Computed values

Calculations on HgAgBr4 [C2/m] with r2SCAN+rVV10 yield a maximum sphere-projected spin moment of 0.26 Bohr magnetons. Calculations on Mg14AlCrO16 [Pmmm] with r2SCAN+U yield a maximum sphere-projected spin moment of 3.55 Bohr magnetons. With DFT-r2SCAN, we obtain for MnBa3N3 [P63/m] a maximum sphere-projected spin moment of 0.96 Bohr magnetons. Calculations on UAu2In [Fm-3m] with DFT-r2SCAN yield a maximum sphere-projected spin moment of 2.48 Bohr magnetons. With r2SCAN+U+rVV10, we obtain for KMnICl2 [P21/m] a maximum sphere-projected spin moment of 4.33 Bohr magnetons. Calculations on YbBi2O4Cl [P4/mmm] with DFT-r2SCAN yield a maximum sphere-projected spin moment of 0.91 Bohr magnetons. Calculations on MnRb2F5 [P4/mmm] with r2SCAN+U yield a maximum sphere-projected spin moment of 3.28 Bohr magnetons. Measurements on it find an ordered moment of 3.3 μB (for Mn, neutron powder diffraction). Calculations on AlAuEu [Pnma] with DFT-r2SCAN yield a maximum sphere-projected spin moment of 6.80 Bohr magnetons and an energy of the lowest competing magnetic order relative to the lowest altermagnetic order of -8.0 meV per magnetic atom.